- TiO2 (C2): r2SCAN V/N 14.1 Å³/atom; vs experiment: TiO2 (P42/mnm): volume = 10.40 Å³/atom (diffraction)
- FeAlGe (P4/nmm, tetragonal): PBEsol V/N 14.0 Å³/atom
- Sr$_{3}$CaRu$_{4}$P$_{4}$ (I4mm, tetragonal): HSE06 V/N 23.6 Å³/atom
- Al$_{5}$Ga$_{3}$P$_{4}$As$_{4}$ (P1, triclinic), uniaxial strain ∥ [100]: -4.5%: GFN1-xTB (tight binding) V/N 17.6 Å³/atom
- Na$_{4}$Cu(P$_{3}$O$_{9}$)$_{2}$·4H$_{2}$O (P$\bar{1}$, triclinic): r2SCAN V/N 10.8 Å³/atom; vs experiment: volume = 11.05 Å³/atom (diffraction)
- RbTlS (P3m1, trigonal): PET-OMat-S (machine-learned potential) V/N 36.5 Å³/atom
- Fe$_{9}$Al$_{8}$In$_{4}$ (P1, triclinic): PET-OMat-S (machine-learned potential) V/N 14.9 Å³/atom
- shcherbinaite (V$_{2}$O$_{5}$): r2SCAN V/N 12.7 Å³/atom; vs experiment: volume = 12.91 Å³/atom (diffraction)
- C$_{5}$H$_{7}$N$_{3}$O$_{3}$ (P2$_{1}$/c, monoclinic), pressurized to 4 GPa: rVV10 V/N 7.8 Å³/atom; vs experiment: C5H7N3O3 (P21/c) at ambient pressure: volume = 9.51 Å³/atom (120 K, diffraction)
- HfPd$_{2}$Cu (I4/mmm, tetragonal): HSE06 V/N 15.4 Å³/atom
- LaPd$_{2}$GeSi (I4mm, tetragonal): r2SCAN V/N 18.9 Å³/atom
- ZnPbPAs (R3m, rhombohedral): AM05 V/N 25.0 Å³/atom
- PdNiCuGa (I-4m2): r2SCAN V/N 12.6 Å³/atom
- AlTe (R$\bar{3}$m, rhombohedral): PET-OMat-S+D3(BJ) (machine-learned potential) V/N 30.5 Å³/atom
- YMoB$_{4}$ (Pbam, orthorhombic): r2SCAN+rVV10 V/N 10.5 Å³/atom; vs experiment: volume = 10.51 Å³/atom (diffraction)
- Sr$_{2}$Ir$_{3}$As$_{4}$ (Fmmm, orthorhombic): r2SCAN V/N 21.4 Å³/atom
- Se (C2/c, monoclinic), pressurized to 2 GPa: rev-vdW-DF2 V/N 26.0 Å³/atom; vs experiment: Se (P21/c) at ambient pressure: volume = 30.28 Å³/atom (diffraction)
- TiNbIr$_{2}$ (I4/mmm, tetragonal): r2SCAN V/N 15.4 Å³/atom
- Ba$_{2}$SrZn$_{3}$O$_{6}$ (C2, monoclinic): r2SCAN V/N 16.2 Å³/atom
- CrAs2 (Pnnm): r2SCAN V/N 17.8 Å³/atom
- LaNbSn2 (I41/amd): r2SCAN V/N 27.3 Å³/atom
- Au2Zn3Al (Cmcm): r2SCAN V/N 17.8 Å³/atom
- K3Y2UTe6 (C2/m): r2SCAN+rVV10 V/N 35.7 Å³/atom
- SnTe (Pnma, orthorhombic): LDA V/N 30.2 Å³/atom; vs experiment: SnTe (Fm-3m): volume = 31.45 Å³/atom (diffraction)
- ZnAg$_{3}$ (Pm$\bar{3}$m, cubic): r2SCAN V/N 16.5 Å³/atom
- Cu2ZnGaSi2P3S3 (P31): r2SCAN+rVV10 V/N 18.2 Å³/atom
- SrRuSn2 (P21/m): r2SCAN V/N 26.0 Å³/atom
- Cu3Au-type TaIr$_{3}$: MACE-MPA-0 (machine-learned potential) V/N 15.1 Å³/atom; vs experiment: volume = 14.70 Å³/atom (diffraction)
- ScHf2NiCu2Al3 (Amm2): r2SCAN V/N 16.0 Å³/atom
- InBNAs (Amm2, orthorhombic): rev-vdW-DF2 V/N 19.8 Å³/atom
- Ac$_{2}$Ga$_{2}$Te (R$\bar{3}$m, rhombohedral): r2SCAN+D4 V/N 30.3 Å³/atom
- CuZr (Cm, monoclinic), uniaxial strain ∥ [001]: -1.5%: PBEsol V/N 16.9 Å³/atom